When antifluorite Li2Te (uniaxial ε_[111] = +2.4%, ε_⊥ = 0) is calculated with GW (G₀W₀@PBE), the theoretical band gap is 3.61 eV.

We ran DFT-PBE on U3N2Te2 in I4/mmm and found that its maximum magnetic moment on an individual atom is 2.99 μ_B, its magnetization is 0.62 T, its abs((N_↑ − N_↓)/(N_↑ + N_↓)) at E_F is 97 % and its energy by which FM order is favored over the best competing order is 55 meV per magnetic atom.

We ran DFT (r2SCAN) on Ba3BeO3Te in P63/mmc and found that its volume per atom is 25.6 Å³ per atom.

We ran DFT (r2SCAN) on α-Zr (2 GPa) and found that its intrinsic resistivity at 300 K is 41.4 μΩ·cm. In the lab, Zr (α, P63/mmc) at ambient pressure shows a resistivity of 41 μΩ cm (293 K).

We ran DFT (LDA) on ordered Mg0.5Zn0.5Se in P3m1 and found that its static dielectric constant ε_0 is 8.6.

We ran DFT-PBE on δ-HAlO2 in Pmn21 (+1.5% biaxial strain parallel to (001)) and found that its volume per atom is 7.4 Å³ per atom. Experiment gives unstrained HAlO2 (Pmn21) a volume of 7.05 Å³/atom (diffraction).

When In2AlP2As in Imm2 is calculated with DFT-PBEsol, the CBM effective mass is 0.08 m0.

When Mg2VN3 in Pna21 (temperature: 300, grain: 20) is calculated with DFT (r2SCAN), the r2SCAN-BTE phonon thermal conductivity at 300 K, maximised over all directions is 37.23 W/m·K, the isotopically pure average lattice thermal conductivity at 300 K (r2SCAN, BTE) is 37.37 W/m·K, the four-phonon contribution to the total scattering rate of heat-carrying phonons at 300 K (BTE, r2SCAN) is 3 %, the Λ_50 at 300 K (phonon BTE, r2SCAN) is 119.7 nm, the lattice thermal conductivity along the a axis at 300 K from the Boltzmann transport equation with r2SCAN is 37.23 W/m·K and the b-axis κ_l at T = 300 K obtained by solving the BTE with the r²SCAN functional is 34.33 W/m·K.

When Y2Ni2O7 in Fd-3m is calculated with DFT (r2SCAN), the ρ_calc is 5.73 g/cm3, the energy above the convex hull of competing phases is 16 meV atom⁻¹ and the cohesive energy is 5.68 eV per atom.

We ran DFT-PBEsol on rock salt LiI (+0.75% biaxial strain parallel to (001)) and found that its volume per atom is 26.0 Å³ per atom. When unstrained LiI (Fm-3m) is measured, the volume is 27.00 Å³/atom (diffraction).

We ran hybrid DFT (HSE06) on AsOBr in C2 and found that its theoretical smallest direct band-gap energy E_g,dir is 3.67 eV.

We ran r²SCAN+rVV10 on RbLiPb2Te3 in P-6m2 and found that its frequency of the softest optical mode at the Brillouin-zone center is 30 cm^-1 and its top of the phonon spectrum at Γ with the LO–TO correction applied is 365 cm^-1.